Computed values

r²SCAN run on BaAg2SiO4 [I222, orthorhombic] finished: per-atom electron population of the occupied Ag(4d) states = 9.8, DOS-weighted average of E − E_VBM over occupied Ag 4d states = -2.95 eV, per-atom electron population of the occupied Ba(5p) states = 5.9, DOS-weighted average of E − E_VBM over occupied Ba 5p states = -12.33 eV, per-atom electron population of the occupied Si(3p) states = 0.9, DOS-weighted average of E − E_VBM over occupied Si 3p states = -5.24 eV
r2SCAN+rVV10 shifted to the HSE06 gap run on Ca6Pb2NCl [Fm-3m, cubic] finished: direct optical absorption coefficient α at λ = 589 nm = 39 per μm, η_max of an ideal 0.5 μm thick solar cell (direct transitions only) = 14.3 %
HSE06 with spin–orbit coupling run on Lu3TlC [Pm-3m, cubic] finished: thermoelectric power of the undoped crystal at 300 K = -59 uV/K, thermoelectric power of the undoped crystal at 600 K = -54 uV/K, thermoelectric power of the undoped crystal at 900 K = -39 uV/K
r²SCAN run on La2Cu3Ga2 [C2/m, monoclinic] finished: magnitude of the Ga quadrupole coupling constant = 14.8 MHz, highest nuclear quadrupole resonance frequency of gallium = 7.47 MHz
r2SCAN+D3(BJ)-ATM run on Sr2OsH6 [Fm-3m, cubic] finished: cell volume per atom = 12.1 Å³/atom
r2SCAN+rVV10 run on melt-quenched amorphous Zr–Al–O (30.5 at.% Zr, 3.4 at.% Al and 66.1 at.% O) (remark: a learned potential made the glass) finished: ε_∞ = 4.47, static dielectric constant = 22.6
r²SCAN run on NiAg8 [I4/mmm] finished: softest optical mode frequency at q = 0 (negative if unstable) = 82.42 cm-1
r²SCAN run on Cu3Te4 [C2/m, monoclinic] finished: volume-specific absorption cross-section σ_abs/V of a small sphere in H₂O (400–700 nm) = 32 μm²/μm³, volume-specific absorption cross-section σ_abs/V of a small sphere in H₂O (700–1350 nm) = 2.6 μm²/μm³
r²SCAN run on Ta3Si [I-4] finished: magnetization M = 0.00 μB/atom
r2SCAN with spin–orbit coupling run on WMoSe4 [Cmm2], holes (remark: The undoped crystal's own electrons and holes change the coefficient by 10 μV/K or more up to 10¹⁸ per cm³ at 900 K, and the second set's often at heavier doping and lower temperature too. Those values hang on the gap, and on giving electrons and holes the same relaxation time. r2SCAN usually makes a gap too narrow. HSE06 gives these bands a gap of 1.43 eV) finished: thermopower S with 1e+18 carriers/cm³ at 900 K = 577 uV/K, thermopower S with 1e+19 carriers/cm³ at 900 K = 472 uV/K, thermopower S with 1e+20 carriers/cm³ at 900 K = 282 uV/K, thermopower S with 1e+21 carriers/cm³ at 900 K = 120 uV/K
r²SCAN run on Bi2Ge2O7 [C2/m] finished: ΔE_hull = 48 meV/atom, cohesive energy per atom = 4.51 eV/atom, density ρ = 6.91 g/cm³, ΔE_f with SOC = -1.487 eV/atom
r²SCAN run on Ca2Mg3 [P4/mmm] finished: resistivity × MFP, worst axis = 15.0 ×10⁻¹⁶ Ω m²
r2SCAN+U run on CrSnAsO6 [P42nm, tetragonal] finished: mean atoms-in-molecules (AIM) basin volume for Cr = 7.7 Å^3, mean atoms-in-molecules (AIM) basin volume for Sn = 9.6 Å^3, mean atoms-in-molecules (AIM) basin volume for As = 6.0 Å^3, mean atoms-in-molecules (AIM) basin volume for O = 11.6 Å^3
r²SCAN run on PrFeOS2 [Pbcm, orthorhombic] finished: formation energy from the elements = -1.86 eV/atom
r²SCAN run on La4Pd12Si [Im-3m, cubic] finished: Fermi-level density of states = 0.26 per eV per atom
r²SCAN run on WMoSn [I4/mmm] finished: DOS at E_F with SOC = 0.26 per eV per atom
r²SCAN run on Cs2KSc(BO3)2 [P21, monoclinic], (201) surface finished: specific surface energy = 0.42 J/m²
PBEsol run on zircon-type ZrSiO4 finished: incompressibility = 220 GPa; vs experimental value: bulk modulus = 233.3 GPa (zircon, 293 K, resonant ultrasound spectroscopy)
RPA@r2SCAN run on MgO4 [P2/m, monoclinic] (remark: doubtful: a missing or small moment may come from starting with too little spin, or none) finished: formation energy from the elements = -0.80 eV/atom
r²SCAN run on phosphorus replacing silicon at the interface of TiN(111) with 4H-SiC(0001), 3.05×10¹⁴ atoms/cm² (remark: carriers limit the shift; a lone dopant may differ; an idealized interface; this method failed its lab check on Si and Ge) finished: electron barrier change due to interface doping, Φ_Bn(doped) − Φ_Bn(clean) = -1.28 eV
r²SCAN run on TiW3Fe8 [P3m1, trigonal] finished: normalized volume derivative of the magnetic moment, (V/M)(dM/dV) = 1.18, B = 199 GPa
r²SCAN run on AgBe2Cl6 [C2/c, monoclinic] finished: local magnetic moment on Ag = 0.34 μ_B
r2SCAN+rVV10 run on amorphous Si51B37P12 oxide (remark: a learned potential made the glass) finished: c_v (harmonic, 100 K) = 0.280 J/g·K, c_v (harmonic, 150 K) = 0.428 J/g·K, c_v (harmonic, 200 K) = 0.559 J/g·K, c_v (harmonic, 250 K) = 0.671 J/g·K, c_v (harmonic, 300 K) = 0.769 J/g·K, c_v (harmonic, 400 K) = 0.923 J/g·K
r2SCAN+rVV10 run on CsTl2ScCl6 [R-3] finished: conduction-band effective mass parallel to the ab plane = 4.6 m_0, c-axis electron effective mass = 3.6 m_0
r²SCAN run on Th4P3N2 [C2/m] finished: colour parameter L* = 65, CIE a* = -1, b* (CIELAB color) = -1, metric chroma C*_ab = 1
r2SCAN+rVV10 run on InS [P63/mmc] finished: cell volume per atom = 26.4 Å³/atom; vs experimental value: InS (Pnnm): volume = 23.29 Å³/atom (diffraction)
r²SCAN run on La3AlO [Pm-3m, cubic], S_O, 1 out of 8 (remark: doubtful) finished: energy of substitution = 3.22 eV
r²SCAN run on Sc3Ag2Ga4 [C2/m, monoclinic] finished: calculated electronic band gap = 0.00 eV
HSE06 run on LiYF4 [I41/a], (101) surface, 9.3 Å film (remark: doubtful: the cell's symmetry or starting geometry may have kept it from a lower structure) finished: specific surface energy = 1.00 J/m²
r2SCAN+rVV10 with HSE06 band edges run on cubic MgS(100)/cubic Y2O3(110) finished: barrier height for holes going from the film to the substrate = 1.25 eV, barrier height for electrons going from the substrate to the film = -0.592 eV
G0W0@r2SCAN run on NaGaO2 [Pna21] finished: calculated QP gap at the G0W0 level = 5.83 eV
MVS run on In3PAs2 [Imm2, orthorhombic] finished: average electron effective mass = 0.09 m_0